When wulfenite (PbMoO4) in I41/a, #88 is calculated with r²SCANh, the elastic constant C33 is 101 GPa, the elastic constant C44 is 27.3 GPa and the elastic constant C66 is 39.7 GPa. As measured, it has a C33 of 91.7 GPa (single crystal), a C44 of 26.7 GPa (wulfenite, 298 K) and a C66 of 35.4 GPa (experiment of Gabrielyan 1975).
When ScZrV2Bi2 in I4mm, #107 is calculated with PBEsol, the elastic constant C33 is 188.6 GPa, the elastic constant C44 is 25.59 GPa, the Poisson's ratio (Hill) is 0.337, the longitudinal sound speed in the polycrystalline material is 4.155 km s⁻¹, the aggregate shear-wave velocity VS is 2.062 km s⁻¹ and the Debye temperature ΘD from the average sound velocity is 253.0 K.
We ran PBEsol on CuAg2Al in I4/mmm, #139 and found that its elastic constant C33 is 136.6 GPa, its elastic constant C44 is 64.08 GPa, its Poisson's ratio (Hill) is 0.372, its longitudinal sound speed in the polycrystalline material is 4.534 km s⁻¹, its aggregate shear-wave velocity VS is 2.045 km s⁻¹ and its Debye temperature ΘD from the average sound velocity is 279.4 K.
We ran revPBE+D3 on wurtzite BeO and found that its elastic constant C33 is 485 GPa, its elastic constant C44 is 141 GPa and its elastic constant C66 is 160 GPa. Experimentally, it has a C33 of 491.6 GPa (wurtzite, single crystal, 298 K, adiabatic), a C44 of 152 GPa (wurtzite (bromellite)) and a C66 of 167 GPa (from X-ray data).
We ran PBEsol on SrSbAsO6 in P312, #149 and found that its elastic constant C33 is 121.5 GPa, its elastic constant C44 is 43.59 GPa, its median energy of optical excitations is 9.425 eV, its Poisson's ratio (Hill) is 0.289, its longitudinal sound speed in the polycrystalline material is 5.887 km s⁻¹ and its aggregate shear-wave velocity VS is 3.207 km s⁻¹.
When V in Im-3m is calculated with PBEsol, the elastic constant C33 is 294 GPa, the elastic constant C44 is 21.8 GPa and the elastic constant C66 is 21.8 GPa. Experimentally, it has a C44 of 43 GPa (bcc).
We ran r²SCAN+rVV10 on LiI in Fm-3m and found that its elastic constant C33 is 40.9 GPa, its elastic constant C44 is 16.4 GPa and its elastic constant C66 is 16.4 GPa. Measurements on it find a C44 of 13.5 GPa (rock salt, single crystal).
When ScIn2GaO6 in P-6m2, #187 is calculated with PBEsol, the elastic constant C33 is 264.3 GPa, the elastic constant C44 is 75.58 GPa, the Poisson's ratio (Hill) is 0.329, the longitudinal sound speed in the polycrystalline material is 6.625 km s⁻¹, the aggregate shear-wave velocity VS is 3.342 km s⁻¹ and the Debye temperature ΘD from the average sound velocity is 485.3 K.
When hcp Re in P63/mmc, #194 is calculated with vdW-DF-cx, the elastic constant C33 is 710 GPa, the elastic constant C44 is 165 GPa and the elastic constant C66 is 180 GPa. In experiments on Re (P63/mmc), the C33 is 683.5 GPa (hexagonal, single crystal, 298 K), the C44 is 168.5 GPa (hcp, single crystal, lowest temperature with data) and the C66 is 171.4 GPa (hexagonal, single crystal, 298 K).
When WRu8 in I4/mmm, #139 is calculated with PBEsol, the elastic constant C33 is 498.7 GPa, the elastic constant C44 is 243.4 GPa, the Poisson's ratio (Hill) is 0.273, the longitudinal sound speed in the polycrystalline material is 6.578 km s⁻¹, the aggregate shear-wave velocity VS is 3.675 km s⁻¹ and the Debye temperature ΘD from the average sound velocity is 509.8 K.
We ran LDA on Hf2SnC MAX phase in P63/mmc and found that its elastic constant C33 is 272 GPa, its elastic constant C44 is 111 GPa and its elastic constant C66 is 99.9 GPa.
We ran vdW-DF3-opt2 on CeSn3 in Pm-3m, #221 and found that its elastic constant C33 is 93.1 GPa, its elastic constant C44 is 45.6 GPa and its elastic constant C66 is 45.6 GPa.
When MgY2MnB in P4/mmm, #123 is calculated with HSE06, the elastic constant C33 is 140.7 GPa, the elastic constant C44 is 47.85 GPa, the largest single-site spin moment (m_max) is 3.756 Bohr magnetons, the Poisson's ratio (Hill) is 0.175, the longitudinal sound speed in the polycrystalline material is 5.754 km s⁻¹ and the aggregate shear-wave velocity VS is 3.612 km s⁻¹.
We ran r²SCAN+D4 on Cs2AgBiCl6 double perovskite in Fm-3m and found that its elastic constant C33 is 49.4 GPa, its elastic constant C44 is 9.0 GPa and its elastic constant C66 is 9.0 GPa. As measured, Cs2AgBiCl6 (Fm-3m) has a C44 of 8.6 GPa (give or take 1, at 293 K, by Brillouin light scattering, on a single crystal).
When α-Ti3AlC2 is calculated with r²SCANh, the elastic constant C33 is 334 GPa, the elastic constant C44 is 136 GPa and the elastic constant C66 is 159 GPa.
We ran PBEsol on cyanospinel K2Hg(CN)4 and found that its elastic constant C33 is 22.0 GPa, its elastic constant C44 is 2.7 GPa and its elastic constant C66 is 2.7 GPa.